alpha-NbO2 (I41/a): calculated and measured properties

Formation energy: expt.: -812 kJ/mol, or -2.81 eV/atom (formation enthalpy, 298 K); -799 kJ/mol, or -2.76 eV/atom (formation enthalpy, 298 K) | calculated: MACE-MPA-0 (a learned potential that was trained on PBE), at its own relaxed structure and not DFT's -2.377 eV/atom; MACE-MPA-0 (machine-learned potential) -2.613 eV/atom; RPBE -2.359 eV/atom; vdW-DF3-opt2 -2.748 eV/atom; HSE06+D3 -2.61 eV/atom; LDA -2.896 eV/atom; PBEsol -2.615 eV/atom; PBE0 -2.674 eV/atom; MS2 -2.618 eV/atom; HSEsol -2.729 eV/atom; HSE06 -2.649 eV/atom; optB88-vdW -2.817 eV/atom; r2SCAN -2.789 eV/atom; r2SCAN+rVV10 -2.835 eV/atom
Poisson's ratio: expt.: 0.318 (tetragonal, 298 K, Hill average from single-crystal constants, ultrasonic pulse) | calculated: HSEsol 0.328; B3LYP 0.309; r2SCAN 0.33; PBE 0.328; RPBE 0.321; PBE0 0.318; r2SCAN+D3 0.332; r2SCANh 0.324; LDA 0.343; BLYP 0.318; vdW-DF2 0.317; PBEsol 0.337; r2SCAN+rVV10 0.334; HSE06 0.319
Heat capacity at 300 K: expt.: 57.5 J/(mol K) (heat capacity, 298 K); 13.79 cal/(mol K) (heat capacity, 298 K); 13.74 cal/(mol K) (heat capacity, 298 K); 57.45 J/(mol K) (heat capacity, single crystal, 298 K) | calculated: r2SCAN, quasi-harmonic to first order, at constant pressure, with the electrons' part, if any 57.6 J/(K mol NbO2); r2SCAN 57.6 J/(K mol NbO2)
Bulk modulus: expt.: 235.42 GPa (tetragonal, 296 K, adiabatic, Hill average from single-crystal constants, ultrasonic pulse); 234.55 GPa (tetragonal, 298 K, isothermal, Hill average from single-crystal constants, ultrasonic pulse) | calculated: PBE0 243 GPa; RPBE 189 GPa; HSE06 242.7 GPa; LDA 236 GPa; revPBE+D3 220 GPa; r2SCAN+rVV10 243 GPa; revPBE 196 GPa; LAK 218 GPa; vdW-DF2 197 GPa; SevenNet-l3i5 (machine-learned potential) 212.2 GPa; r2SCAN 237 GPa; PBE 212 GPa; PBEsol 227 GPa; r2SCAN+D4 240 GPa
Debye temperature: expt.: 597.1 K (tetragonal, 298 K, from elastic constants, Hill average from single-crystal constants, ultrasonic pulse) | calculated: BEEF-vdW 546 K; revPBE 538 K; PBE+D3 548 K; PBE0 605 K; LDA 545 K; HSE06+D3 603 K; HSE06 602.6 K; HISS 639.5 K; PET-OMat-S (machine-learned potential) 583.3 K; r2SCAN+D3 574 K; PBEsol 548 K; PBE 548 K; SevenNet-l3i5 (machine-learned potential) 490.6 K; r2SCAN 578 K
Volume: expt.: 11.71 Å³/atom (diffraction) | calculated: revPBE 12.15 Å³/atom; r2SCAN+D3(BJ)-ATM 11.7 Å³/atom; PBE0 11.64 Å³/atom; r2SCAN+D3 11.68 Å³/atom; r2SCAN+D4 11.7 Å³/atom; PBE 11.96 Å³/atom; vdW-DF-cx 11.68 Å³/atom; HSE06 11.63 Å³/atom; r2SCAN 11.76 Å³/atom; vdW-DF3-opt2 11.77 Å³/atom; rev-vdW-DF2 11.85 Å³/atom; SCAN 11.72 Å³/atom; RPBE 12.22 Å³/atom; PBEsol 11.6 Å³/atom
C12: expt.: 93 GPa (low-temperature phase (distorted rutile), at low temperature) | calculated: HSE06 107.8 GPa; revTPSS 106 GPa; PBE0 104 GPa; PBEsol 112.1 GPa; revPBE 125 GPa; r2SCANh 114 GPa; LAK 127 GPa; PET-OMat-S (machine-learned potential) 68.87 GPa; HSE06+D3 100 GPa; SevenNet-l3i5 (machine-learned potential) 137.2 GPa; LDA 123 GPa; BEEF-vdW 124 GPa; PBE 121 GPa; r2SCAN 125 GPa
Band gap: expt.: 0.88 eV | calculated: PBEsol 0.40 eV; HSE06 1.50 eV; HISS+SOC 1.99 eV; G₀W₀@r2SCAN 1.27 eV; PBE0 2.20 eV; GW (G₀W₀@HSE06) 1.78 eV; GW (G₀W₀@r2SCAN) 1.27 eV; TASK 0.92 eV; vdW-DF2 0.49 eV; PBE 0.45 eV; DD-r2SCANH with spin-orbit coupling 1.42 eV; LDA 0.34 eV; MN12-SX 1.69 eV; r2SCAN 0.71 eV
C66: expt.: 57 GPa (295 K, ultrasonic velocities) | calculated: HSEsol 59.5 GPa; LAK 56.6 GPa; revPBE+D3 43.1 GPa; BLYP 57.7 GPa; PBE0 61.7 GPa; HSE06 61.6 GPa; LDA 49.3 GPa; PBE 54.6 GPa; vdW-DF2 53.1 GPa; PBEsol 51 GPa; r2SCAN 55.8 GPa; PBE+D3 48.7 GPa; r2SCAN+D4 54.4 GPa; r2SCAN0 62.2 GPa
Transverse speed of sound: expt.: 4.041 km/s (tetragonal, 296 K, Hill average from single-crystal constants, ultrasonic pulse); 4.069 km/s (tetragonal, 298 K, Hill average from single-crystal constants, ultrasonic pulse) | calculated: HSE06 4.094 km/s; revPBE 3.72 km/s; r2SCAN 3.94 km/s; SevenNet-l3i5 (machine-learned potential) 3.372 km/s; LAK 3.96 km/s; PET-OMat-S (machine-learned potential) 4.037 km/s; PBE+D3 3.75 km/s; RPBE 3.69 km/s; LDA 3.68 km/s; PBE 3.77 km/s; PBEsol 3.74 km/s; vdW-DF2 3.85 km/s; BLYP 3.82 km/s; r2SCAN+rVV10 3.91 km/s